DFT results

At the r²SCAN level, Co5Mn (space group Cmmm) shows a magnetic moment of 2.1 Bohr magnetons per atom.
At the r2SCAN+U level, a random alloy of Sr6YMn0.5Sc0.5(BO3)6 (space group P-1) shows a volume per atom of 12 Å3/atom.
According to r²SCAN, HgCu2SiSe4 (space group Pmn2_1) has a Si rms displacement from equilibrium along a, ⟨u_a²⟩^(1/2), at 298 K of 0.096 Å, a Si rms displacement from equilibrium along b, ⟨u_b²⟩^(1/2), at 298 K of 0.095 Å, an rms thermal displacement of Si atoms parallel to c at 298 K of 0.092 Å, a Se rms displacement from equilibrium along a, ⟨u_a²⟩^(1/2), at 298 K of 0.107 Å, a Se rms displacement from equilibrium along b, ⟨u_b²⟩^(1/2), at 298 K of 0.108 Å and an rms thermal displacement of Se atoms parallel to c at 298 K of 0.101 Å.
According to r2SCAN with spin–orbit coupling, MnZnF6 (space group R-3) has a MAE/V of -0.030 MJ/m³, a magnetic anisotropy energy (MAE) of -0.017 meV per magnetic atom and a spin magnetization of 0.37 T. When it is measured, the saturation moment per atom is 0.359 μB (LiSbF6 type, 4.2 K, magnetization vs 1/H).
At the r2SCAN+rVV10 level, SnLa3 (space group Pm-3m) shows a modulus of rigidity of 26 GPa and an E of 65 GPa.
At the HSE06 with spin–orbit coupling level, holes in metamunirite (VNaO3) (remark: The holes are so heavy that they may hop rather than move in bands, which the calculation assumes) shows a largest ratio of power factor to scattering time at 300 K of 21 ×10¹⁰ W/(m K² s), a largest ratio of power factor to scattering time at 600 K of 23 ×10¹⁰ W/(m K² s) and a largest ratio of power factor to scattering time at 900 K of 24 ×10¹⁰ W/(m K² s).
According to rev-vdW-DF2, SnCl4 (space group C2/c) (at 3 GPa) has a volume per atom of 25 Å3/atom.
At the r²SCAN level, Tutton salt Tl2Zn(SeO4)2·6H2O shows a thallium 6s occupation number per atom of 2.0, an occupied Tl 6s band center relative to the valence band maximum of -2.23 eV, a thallium 6p occupation number per atom of 0.4, an occupied Tl 6p band center relative to the valence band maximum of -2.35 eV, a zinc 3d occupation number per atom of 10 and an occupied Zn 3d band center relative to the valence band maximum of -3.49 eV.
According to r²SCAN, TaTi2 (space group P6/mmm) has an average Bader volume of Ti of 13.5 Å³ and an average Bader volume of Ta of 25.9 Å³.
At the r²SCAN level, AlPdRuTi (space group P4mm) shows a Ru quadrupolar coupling magnitude of 23.8 MHz, a highest nuclear quadrupole resonance frequency of ruthenium of 7.15 MHz, a Vzz(Pd) of -2.15 ×10²¹ V/m², an asymmetry parameter of the electric field gradient at Pd of 0.00, a Pd quadrupolar coupling magnitude of 34.3 MHz and a highest nuclear quadrupole resonance frequency of palladium of 10.3 MHz.
According to r2SCAN's bands fitted to HSE06's (with spin-orbit coupling), ordered SrHf0.5Zr0.5N2 (space group R-3m) (temperature: 300, bands: hse06, carriers: electrons, doping: 19) has a HSE06 band gap of the underlying bands, including spin–orbit coupling of 1.13 eV.
At the rev-vdW-DF2 level, perovskite SnBaO3 shows a bulk modulus B0 of 144 GPa. Experiment gives SnBaO3 (Pm-3m) a bulk modulus of 176 GPa (cubic perovskite, powder, 300 K, high-pressure synchrotron x-ray diffraction).